Computed values

Task: estimate the B3LYP result for sodium niobate (No. 167).
Answer: calculated energy band gap 3.71 eV
In experiments on NaNbO3 (Pbcm), the optical gap is 3.5 eV (at an unstated temperature, by electron energy-loss spectroscopy, on a polycrystal).

Task: estimate the DD-PBE0 result for H8TiP2F6 (No. 164).
Answer: calculated energy band gap 9.60 eV

Q: What does TASK give for orthorhombic indium vanadate (under uniaxial strain of -1.6% in the [100] direction)?
A: The calculated energy band gap is 4.09 eV.

Q: What does r²SCAN give for Ti2GeAs3 (No. 115)?
A: The calculated energy band gap is 0.00 eV.

Task: estimate the HSE result for MnSc2UO8 (No. 65).
Answer: calculated energy band gap 2.79 eV

Q: What does HSE give for RuO2 (P42/mnm)?
A: The calculated energy band gap is 0.61 eV.
In the lab, RuO2 (P42/mnm) shows a band gap of 0 eV (rutile, metallic, no gap).

Task: estimate the BEEF-vdW result for SrLaPd2As2 (No. 12).
Answer: calculated energy band gap 0.00 eV

Task: estimate the HSE result for In2TaAsO8 (No. 65).
Answer: calculated energy band gap 2.87 eV

Task: estimate the HSE result for SbBO3 (No. 9).
Answer: calculated energy band gap 4.76 eV

Q: What does r²SCAN give for Ba2Pd6GaAs (No. 166)?
A: The calculated energy band gap is 0.00 eV.

Q: What does r²SCAN give for Y5SbS4 (No. 71)?
A: The calculated energy band gap is 0.00 eV.

Q: What does sX-LDA give for Pb5Sn3Se8 (No. 166) (remark: doubtful: the gap is so narrow that the bands may be crossed or inverted)?
A: The calculated energy band gap is 0.06 eV.

Task: estimate the r²SCAN result for ordered Mg0.8Zn0.2O (No. 12).
Answer: calculated energy band gap 4.36 eV

Task: estimate the an optimally tuned hybrid with spin-orbit coupling result for ordered Hf0.5Ti0.5S3 (No. 2).
Answer: calculated energy band gap 1.51 eV

Task: estimate the r²SCAN+rVV10 result for Zn2HfGeO6 (No. 14).
Answer: calculated energy band gap 3.19 eV

Task: estimate the HSE result for SbH3SO4F6 (No. 2).
Answer: calculated energy band gap 6.77 eV

Q: What does HISS+SOC give for the (100) MgAuZn2 surface (No. 139) (film 6.0 angstroms in thickness)?
A: The calculated energy band gap is 0.00 eV.

Q: What does HSEsol give for C10H12P2O4 (No. 2) (under 0.5 GPa pressure)?
A: The calculated energy band gap is 4.63 eV.

Task: estimate the r²SCAN+rVV10 result for Na2CuBr4 (C2/m).
Answer: calculated energy band gap 0.90 eV

Task: estimate the HSE result for NiAuF5 (No. 15).
Answer: calculated energy band gap 3.23 eV

Task: estimate the HISS result for HfNb3C4 (No. 65).
Answer: calculated energy band gap 0.00 eV

Q: What does HSE give for Na3La2TiS6 (C2/m)?
A: The calculated energy band gap is 2.26 eV.

Q: What does r²SCAN give for Ti3Rh4Sn (No. 51)?
A: The calculated energy band gap is 0.00 eV.

Q: What does HSE give for YCu2ScTeSe3 (P3m1)?
A: The calculated energy band gap is 1.32 eV.